Computed values

Crystal & Space group & System & lab value & Functional & Remark & Result \\
\hline
Sn$_{3}$Zr$_{4}$Hf$_{2}$C$_{3}$ & C2/c & - & - & r²SCAN & - & unscreened plasma frequency 4.20 eV; Fermi-surface rms average of v$_{F}$ 5.70 ×10⁵ m/s; bulk resistivity × electron mean free path 17.6 ×10⁻¹⁶ Ω m²; plasma frequency along the direction where it is lowest 3.17 eV; largest principal plasma frequency 4.65 eV; ρλ product along the best axis 15.2 ×10⁻¹⁶ Ω m² \\
SrRbAs & P4/nmm & - & - & WC & - & electron effective mass m* 0.21 mₑ \\
C15 V$_{2}$Zr & Fd$\bar{3}$m & - & - & r²SCAN & - & volume-normalized absorption cross section of a small nanosphere in water (400–700 nm) 11 μm²/μm³; volume-normalized absorption cross section of a small nanosphere in water (700–1350 nm) 4.5 μm²/μm³ \\
Ti2MoC & C2/m & - & - & rev-vdW-DF2 & without LO-TO splitting & highest Γ-point phonon frequency 646 1/cm \\
GaCrCo$_{2}$O$_{6}$ & R3 & -1.6% isotropic strain within the (0001) plane & - & HSE & - & computed E$_{g}$ 2.8 eV \\
NiPdScSi$_{3}$ & C2/m & In atom occupying a Pd lattice site (InPd), 1 of 8 replaced & - & r²SCAN & - & substitutional energy 1.6 eV \\
Au$_{2}$AgF$_{12}$ & P$\bar{1}$ & - & - & r2SCAN+rVV10 shifted to the HSE06 gap & - & 589 nm refractive index along an indicatrix axis inclined at 44° to a 1.98; refractive index (589 nm, 53° from c) 2.09; index of refraction at 589 nm along a principal axis tilted 41° from b 2.14 \\
TiCuGe & P-62m & - & - & PET-MAD-S 1.6 (machine-learned potential) & - & compression modulus 132 GPa \\
PtSe2 & Cmcm & - & PtSe2 (P-3m1): density = 9.53 g/cm³ & r²SCAN & - & shear modulus μ 40.8 GPa; tensile modulus 104 GPa; negative ratio of transverse to axial strain 0.27; calculated density 9.65 g cm⁻³; bulk modulus B 68.5 GPa; universal anisotropy index (5G_V/G$_{R}$ + K$_{V}$/K$_{R}$ − 6) 2.6 \\
Br2F2Ru & Cmmm, no. 65 & - & - & rVV10 & not the ground state; without LO-TO splitting & highest Γ-point phonon frequency 587 1/cm \\
Pt$_{3}$Ni & Pmmm & - & - & r²SCAN & - & Im ε$_{inter}$ at ħω = 3 eV 12; Im ε$_{inter}$ at ħω = 5 eV 5.0 \\
C$_{16}$H$_{20}$Cu$_{2}$MgN$_{2}$O$_{22}$ & P$\bar{1}$ & - & - & HSE & - & largest sphere-integrated Cu moment magnitude 0.76 Bohr magnetons \\
ordered Cd0.6Zn0.4Se0.2S0.2Te0.6 & Cm, monoclinic & - & - & PET-MAD-S 1.6 (machine-learned potential) & - & mean atomic volume 29 Å³ per atom \\
Pb$_{2}$Mg$_{2}$Se$_{3}$Te & P1 & neutral vacancy on the Mg sublattice (VMg) (next to 4 Se and 2 Te), 32-atom host supercell & - & HSE & - & computed widest gap in the density of states around E$_{F}$ 1.578 eV; computed HOMO-LUMO energy gap ΔE$_{HL}$ 0.000 eV \\
Rb2OsBrCl6 & P-1 & - & - & r2SCAN+rVV10 & - & net magnetization 0.0 Bohr magnetons per atom \\
Rb2CuFeCl6 & Fm-3m & - & - & r2SCAN + spin-orbit coupling & - & orbital magnetic moment of copper with spins along c 0.007 Bohr magnetons; copper orbital moment m$_{orb}$ for S ∥ a 0.001 Bohr magnetons \\
As4Se3 & R-3m & at 6 GPa & - & r2SCAN+D3(BJ) & - & lowest zone-centre optic mode frequency (negative when imaginary) 46.75 1/cm \\
HfSiSe & P4/nmm & neutral Se vacancy, Se-rich & - & r²SCAN & - & ΔE$_{f}$ 4.0 eV \\
VFeSb & F-43m & - & - & PBEsol+U & - & mean atomic volume 16 Å³ per atom \\
NiCo$_{2}$FeN & P4/mmm & - & - & TM & - & E$_{f}$ 0.0 eV/atom \\
HfSe3 & P21/m & at 300 K & - & r2SCAN+rVV10 & - & lattice thermal conductivity κ$_{L}$ in the a direction 4.5 W m⁻¹ K⁻¹; κ$_{L}$ along b 8.2 W m⁻¹ K⁻¹; κ$_{ph}$ ∥ c 0.91 W m⁻¹ K⁻¹ \\
thortveitite (Sc2Si2O7) & C2/m & Pr on Sc's site, in the growth that favours it most & - & r2SCAN with HSE06 band edges & - & defect formation energy ΔH$_{D}$,q (q = +1, E$_{F}$ = E$_{V}$) -0.38 eV; defect formation energy ΔH$_{D}$,q (q = 0, E$_{F}$ = E$_{V}$) 0.69 eV \\
ZnPaBr6 & C2/m & - & - & r2SCAN+rVV10 & - & size of the spin moment per protactinium atom with spin-orbit interaction included 0.89 Bohr magnetons; net spin moment with SOC 0.93 μB per formula unit \\
MgFe2(PO4)2 & P1 & - & - & r2SCAN+U & - & E$_{f}$ -2.4 eV/atom \\
Pd$_{6}$BaSi$_{4}$ & P$\bar{6}$m2 & - & - & r²SCAN & - & 5d-projected local density of states at the Fermi level per eV per barium atom 0.47; 4d-projected local density of states at the Fermi level per eV per palladium atom 0.22; 3p-projected local density of states at the Fermi level per eV per silicon atom 0.35 \\
PdCoLaSi$_{2}$ & I$\bar{4}$m2 & - & - & r²SCAN & - & modulus of the cobalt nuclear quadrupole coupling e²Qq/h 17.4 MHz; maximum cobalt nuclear quadrupole resonance (NQR) frequency 3.73 MHz; principal component of the electric field gradient at the palladium site 0.09 ×10²¹ V/m²; EFG asymmetry parameter η at the Pd site 0.24; modulus of the palladium nuclear quadrupole coupling e²Qq/h 1.40 MHz; maximum palladium nuclear quadrupole resonance (NQR) frequency 0.416 MHz \\
CuPS & Pnma & - & - & r2SCANh & - & mean atomic volume 17 Å³ per atom \\
In$_{2}$Pt$_{3}$ & P6$_{3}$/mmc & - & - & r²SCAN & - & average Pt vibrational frequency ω$_{av}$ 107 1/cm; average In vibrational frequency ω$_{av}$ 130 1/cm \\
SrTiB$_{2}$O$_{6}$ & R$\bar{3}$ & - & - & r²SCAN & - & mean atomic volume 11 Å³ per atom \\
H-type La$_{2}$Si$_{2}$O$_{7}$ & - & -1.6% uniaxial deformation along [010] & unstrained La2Si2O7 (P-1): volume = 13.17 Å³/atom (diffraction) & GGA-PBEsol & - & mean atomic volume 13 Å³ per atom \\
TiC & Fm$\bar{3}$m & migration of the Si$_\text{Ti}$–V$_\text{Ti}$ pair, rock-salt & - & r²SCAN & The C atoms round a vacancy of Ti can bond to each other in many ways, of which a search meets only some & ΔE$_{m}$ for 3D migration 5.77 eV; maximum saddle-point energy of jumps in which the solute moves 5.12 eV \\
a-Si–B–C (77 at.% Si, 18 at.% B and 5 at.% C, mass density 2.479 g cm⁻³) & - & - & - & r2SCAN+rVV10 & a learned potential made the glass; this method failed its lab check; its conductivities tend to be low & thermal conductivity at 100 K from Allen-Feldman theory 0.435 W m⁻¹ K⁻¹; thermal conductivity at 150 K from Allen-Feldman theory 0.583 W m⁻¹ K⁻¹; thermal conductivity at 200 K from Allen-Feldman theory 0.669 W m⁻¹ K⁻¹; thermal conductivity at 250 K from Allen-Feldman theory 0.721 W m⁻¹ K⁻¹; thermal conductivity at 400 K from Allen-Feldman theory 0.790 W m⁻¹ K⁻¹; thermal conductivity at 500 K from Allen-Feldman theory 0.809 W m⁻¹ K⁻¹ \\